DFT results

DFT (r2SCAN) run on Bi2OSF2 [Pmc21] finished: powder d = 7.78 pm/V, largest d with pump and harmonic polarised alike = 15.6 pm/V, Miller ratio = 0.067 pm/V
DFT-PBEsol run on K3YLu2Te6 [C2/m] finished: hole mass (harmonic mean over directions) = 0.294 m_e, shear modulus (Hill average) = 19.09 GPa, Young's modulus (Hill average) = 47.45 GPa, highest zone-centre vibration of the computed cell = 164.6 cm⁻¹, energy of mixing from KLuTe2 and KYTe2 in the R-3m structure = 0.495 meV/atom, Poisson's ratio (Hill average) = 0.243
DFT (r2SCAN) run on ZrSiS4 [I41/a] finished: mean electron effective mass = 0.47 electron masses
DFT (r2SCAN) run on LiHgPS4 [I-4] finished: formation energy = -0.58 eV per atom
HSE12 run on NaGaAs [C2/m], pressurized to 1.5 GPa finished: lowest optical phonon at the zone centre (negative if imaginary) = 84.83 cm⁻¹
hybrid DFT (HSE06) run on Ru3As2 [P-3m1], on the lattice of Ru3P2 finished: density of states within about 0.2 eV of the Fermi level = 0.330 states/eV per atom
DFT (r2SCAN) run on Hf2RuZn [P4/mmm] finished: mean Bader basin volume (Hf) = 14.3 Å³, mean Bader basin volume (Ru) = 23.3 Å³, mean Bader basin volume (Zn) = 17.5 Å³
DFT (r2SCAN) run on LaSc3(BO3)4 [C2/c], at 300 K finished: lattice thermal conductivity (a) = 3.0 W/(m K), lattice thermal conductivity (b) = 3.6 W/(m K), lattice thermal conductivity (c) = 2.4 W/(m K) [expt.: thermal conductivity 3.2 W/(m K) (monoclinic, single crystal, 300 K, undoped)]
r2SCAN+rVV10 run on CsCuAmS3 [Cmcm] finished: plasma frequency = 1.56 eV, rms Fermi velocity = 2.44 ×10⁵ m/s, resistivity times mean free path = 54.4 ×10⁻¹⁶ Ω m², lowest plasma frequency = 0.24 eV, highest plasma frequency = 2.08 eV, resistivity times mean free path along best axis = 32.1 ×10⁻¹⁶ Ω m²
r2SCAN+D3(BJ) run on HgBr2 [Cmc21] (remark: doubtful) finished: lattice constant a = 4.496 Å, mean distance to the nearest neighbour = 2.500 Å [expt.: a = 4.628, b = 6.802, c = 12.476 Å (on the paper's own axes)]
HSE06 + SOC run on junction between Si and Si0.8125Ge0.15625Sn0.03125, (001) orientation, at the in-plane lattice constant of Si finished: electron barrier from the first layer into the second = 0.033 eV, hole barrier from the first layer into the second = -0.297 eV, computed first layer's gap = 1.123 eV, computed second layer's gap = 0.858 eV
DFT (r2SCAN) run on Ca3Ni3Zn [Cmcm] finished: elastic constant (C44) = 28.7 GPa, elastic constant (C55) = 32.0 GPa, elastic constant (C66) = 30.6 GPa
DFT (r2SCAN) run on Ti6RuAl [C2/m] (remark: metallic, and in good metals electrons carry most of the heat) finished: bulk over shear modulus = 1.99, longitudinal sound speed = 6.36 km/s, transverse sound speed = 3.49 km/s, mean sound speed = 3.89 km/s, Debye temperature = 458 K, minimum lattice thermal conductivity = 1.2 W/(m K)
DFT (r2SCAN) run on ZrO2/crystalline W3Ru interface, with 2 interfacial O atoms per nm² (remark: a learned potential made the glass) finished: work function of the parted electrode = 5.112 eV, unrelaxed work of separation = 3.810 J/m²
r2SCAN+rVV10 run on C16H12Cl4N2 [P2_1/c] finished: hole mass (along b) = 2.6 m_e
r2SCAN+rVV10 run on α2-Ti3Al(0001)/rhombohedral SrSn2As2(0001) finished: work of separation = 1.59 J/m², shortest distance across = 2.65 Å, contact potential = 0.65 eV